r2SCAN+rVV10 run on C5H5N2NaO4 (#2) finished: mean Bader charge on sodium atoms = 0.90 e, mean Bader charge on carbon atoms = 0.46 e, mean Bader charge on oxygen atoms = -0.91 e, mean Bader charge on nitrogen atoms = -0.55 e, mean Bader charge on hydrogen atoms = 0.31 e
MACE-MPA-0 (machine-learned potential) run on zinc aluminate (#111) (remark: without LO-TO splitting) finished: ω_max(Γ) = 692 cm^-1 [experimental value: ZnAl2O4 (Fd-3m): highest zone-centre phonon 758 cm⁻¹ (single crystal, Raman)]